{"compound": "KNbF6", "space_group": "P42/mcm", "system": "electrons", "method": "r2SCAN with spin–orbit coupling", "remark": "The electrons are so heavy that they may hop rather than move in bands, which the calculation assumes", "Seebeck coefficient at 300 K and a carrier concentration of 1e+18 cm⁻³ [μV/K]": -852, "Seebeck coefficient at 300 K and a carrier concentration of 1e+19 cm⁻³ [μV/K]": -653, "Seebeck coefficient at 300 K and a carrier concentration of 1e+20 cm⁻³ [μV/K]": -455, "Seebeck coefficient at 300 K and a carrier concentration of 1e+21 cm⁻³ [μV/K]": -254}
{"compound": "α-INTi", "system": "at T = 300 K", "method": "r2SCAN+rVV10", "cubic force at classical thermal amplitudes (% of harmonic)": 15, "four-phonon share of heat-carrying phonon scattering in per cent": 11, "percentage contribution of tunneling to thermal conductivity": 1}
{"compound": "melt-quenched amorphous GeAsPTe (atomic ratio Ge:As:P:Te = 36:27:7:30)", "method": "r2SCAN+rVV10", "remark": "a learned potential made the glass", "volumetric mass density [g/cm3]": 5.155, "modulus of elasticity in tension [GPa]": 33.879, "⟨CN⟩": 3.093, "mean bond length ⟨d⟩ [Å]": 2.561, "formation energy [eV/atom]": 0.089}
{"compound": "Au9PrZn3", "space_group": "C2/m, #12", "method": "r2SCAN", "bulk modulus B [GPa]": 122}
{"compound": "RbTiBr3", "space_group": "P-1", "method": "r2SCAN+U+rVV10", "EFG tensor eigenvalue Vzz for Rb [×10²¹ V/m²]": 1.38, "asymmetry parameter of the electric field gradient at Rb": 0.50, "absolute value of eQV_zz/h at the rubidium nucleus [MHz]": 4.45, "position of the highest-frequency peak in the rubidium NQR spectrum [MHz]": 2.32}
{"compound": "CGa2Sc6", "space_group": "Fm-3m, #225", "method": "r2SCAN", "reflectance at 450 nm [%]": 40, "reflectance at 550 nm [%]": 44, "reflectance at 633 nm [%]": 55, "reflectance at 650 nm [%]": 56}
{"compound": "Fe2Ni15Y2", "space_group": "R-3m, #166", "method": "r2SCAN", "total magnetic moment per atom [μ_B/atom]": 0.70}
{"compound": "NiOsPt6", "space_group": "P4/mmm, #123", "method": "PET-OMat-S (machine-learned potential)", "formation energy from the elements [eV/atom]": 0.03}
{"compound": "Sr2O(CN2)", "space_group": "R-3m", "system": "interstitial Sr, in the growth that favours it most", "method": "r2SCAN with HSE06 band edges", "remark": "further charges may be stable", "E_form at the VBM (q = +2) [eV]": -3.32, "E_form at the VBM (q = 0) [eV]": 2.93}
{"compound": "Sm3Ga5O12", "space_group": "Ia-3d", "method": "r2SCAN", "G [GPa]": 86.8, "modulus of elasticity in tension [GPa]": 223, "Poisson's ratio ν": 0.29, "ρ_calc [g/cm3]": 6.86, "K [GPa]": 174, "universal elastic anisotropy (AU)": 0.01, "measured": "shear modulus 85.06 GPa (garnet, cubic, 293 K, Hill average of single-crystal constants, ultrasonic pulse), Poisson's ratio 0.285 (garnet, 293 K, Hill average of single-crystal elastic constants, ultrasonic pulse), density 6.857 g/cm³ (garnet, cubic, 293 K, X-ray), bulk modulus 169.27 GPa (garnet, cubic, 293 K, adiabatic, from single-crystal elastic constants, ultrasonic pulse)"}
{"compound": "Cl6GaK3", "space_group": "Cmc2_1, #36", "method": "r2SCAN+rVV10", "convex hull distance ΔE_hull [meV atom⁻¹]": 77, "energy of cohesion [eV/atom]": 3.28, "ρ_calc [g/cm3]": 2.12}
{"compound": "Hg5PdPr", "space_group": "P4/mmm, #123", "system": "(001) facet", "method": "r2SCAN", "r2SCAN E_ads(H2S, molecular) [eV]": -0.36}
{"compound": "ordered RbTa0.5Nb0.5O3", "space_group": "Fm-3m, #225", "method": "r2SCAN with spin–orbit coupling", "VB spin splitting [meV]": 0.00, "coefficient α of the SOC-induced valence-band spin splitting [eV Å]": 0.00, "ΔSO (conduction band) [eV]": 0.24, "SOC-induced conduction-band spin splitting [meV]": 0.00, "spin-splitting parameter α of the conduction band [eV Å]": 0.00}
{"compound": "Al2BiLaO6", "space_group": "Imm2, #44", "method": "PBEsol", "remark": "doubtful: this method may have relaxed the cell to another structure than the given one", "lowest optical-branch frequency at the BZ center (negative for an imaginary mode) [cm^-1]": 26.59}
{"compound": "tetragonal LaOF", "space_group": "P4/nmm", "system": "at 600 K", "method": "r2SCAN", "upper cut-off frequency enclosing 50% of the integrated spectral thermal conductivity κ(ω) for 100 nm grains [cm^-1]": 100, "upper cut-off frequency enclosing 90% of the integrated spectral thermal conductivity κ(ω) for 100 nm grains [cm^-1]": 347}
{"compound": "ordered Mg0.75Zn0.25O", "space_group": "P-43m, #215", "system": "point defect O(i)", "method": "r2SCAN with HSE06 band edges", "remark": "further charges may be stable", "ZPL energy for electron capture by the +1 charge state [eV]": 3.65, "Franck–Condon shift for electron capture at charge +1 [eV]": 0.57, "mean phonon energy of the q → q − 1 electron-capture transition with q = +1 [meV]": 75, "PL peak position for radiative electron capture by the +1 charge state [eV]": 3.07}
{"compound": "BaSc2HfO6", "space_group": "P4/mmm", "method": "PBEsol", "formation energy from the elements [eV/atom]": -2.98}
{"compound": "SnSb2Te4 on WS2", "method": "r2SCAN+rVV10 with HSE06 band edges", "conduction band step from the bottom layer to the top layer [eV]": -0.650}
{"compound": "HfZr2Se3Te3", "space_group": "P31m", "method": "r2SCAN", "remark": "doubtful: it includes the strain energy of another functional's geometry", "formation energy from the elements [eV/atom]": -1.30}
{"compound": "C2SiV", "space_group": "P3m1, #156", "system": "point defect Va(C)⁰ (site 1 of 6), 48 atoms per supercell", "method": "r2SCAN+D3(BJ)", "near-Fermi-level density of states (DOS, window half-width ≈ 0.4 eV) [states/eV per atom]": 0.367}
{"compound": "2H-S2Ta", "method": "r2SCAN+rVV10", "K/μ": 1.54, "longitudinal wave velocity [km s⁻¹]": 3.79, "S-wave velocity VS [km s⁻¹]": 2.24, "mean sound velocity vm [km s⁻¹]": 2.48, "Debye temperature (ΘD) [K]": 274, "κ_min [W/(m·K)]": 0.64, "measured": "Debye temperature 249 K (2H, CDW state, single crystal, calorimetric, low-temperature specific heat)"}
{"compound": "Cl8Fe2Pt", "space_group": "C2/m, #12", "method": "r2SCAN+U+rVV10", "EFG tensor eigenvalue Vzz for Fe [×10²¹ V/m²]": 8.85, "asymmetry parameter of the electric field gradient at Fe": 0.77}
{"compound": "melt-quenched amorphous TiO2", "system": "point defect Mn(Ti), site average", "method": "HSE06", "remark": "this method failed its lab check; a learned potential made the glass", "(-/0) thermodynamic transition level above the valence band edge [eV]": 2.01, "(-/0) thermodynamic transition level below the conduction band edge [eV]": 2.24, "(2-/-) thermodynamic transition level above the valence band edge [eV]": 2.97, "(2-/-) thermodynamic transition level below the conduction band edge [eV]": 1.27}
{"compound": "Co3Ru", "space_group": "P-6m2, #187", "system": "at T = 300 K", "method": "r2SCAN", "remark": "metallic, and in good metals electrons carry most of the heat; the lattice part leaves out scattering by electrons, so may be too high", "κe at 300 K (Wiedemann–Franz, PBEsol) [W/(m·K)]": 46, "κL,a [W/(m·K)]": 9.4, "κ_lat (b axis) [W/(m·K)]": 9.4, "lattice thermal conductivity along the c axis [W/(m·K)]": 6.3}
{"compound": "Cs2F6Hf", "space_group": "P-3m1, #164", "method": "PBE0", "remark": "without LO-TO splitting", "highest phonon wavenumber at q = 0 (without LO–TO splitting) [cm^-1]": 580}
{"compound": "TlMnNpSe3", "space_group": "P21/m", "system": "237Np Mössbauer spectrum", "method": "r2SCAN+rVV10", "isomer shift at Np nuclei (NpAl2 standard) [mm/s]": 20}
{"compound": "NiP2Th2", "space_group": "P6_3/mmc, #194", "method": "r2SCAN", "total magnetic moment per atom [μ_B/atom]": 0.00}
{"compound": "CsIrTe2", "space_group": "P63/mmc", "method": "PET-MAD-S 1.6 (machine-learned potential)", "formation energy from the elements [eV/atom]": -0.59}
{"compound": "perovskite O3RuY", "system": "under biaxial strain of +2.4% in the (010) plane", "method": "r2SCAN", "volume per atom [Å3/atom]": 11.7}
{"compound": "AuS2Br", "space_group": "C2221", "method": "r2SCAN with spin–orbit coupling", "VB spin splitting [meV]": 0.00, "coefficient α of the SOC-induced valence-band spin splitting [eV Å]": 0.08, "SOC-induced conduction-band spin splitting [meV]": 13, "spin-splitting parameter α of the conduction band [eV Å]": 0.32}
{"compound": "FeLuSi", "space_group": "Pnma, #62", "method": "r2SCAN", "ρ_calc [g/cm3]": 8.56, "energy of cohesion [eV/atom]": 5.10, "Fermi-level density of states [per eV per atom]": 0.421}
{"compound": "NpO6Tl5", "space_group": "C2/m, #12", "method": "r2SCAN", "convex hull distance ΔE_hull [meV atom⁻¹]": 60, "energy of cohesion [eV/atom]": 4.15, "ρ_calc [g/cm3]": 9.54, "heat of formation with spin-orbit effects included [eV/atom]": -1.466}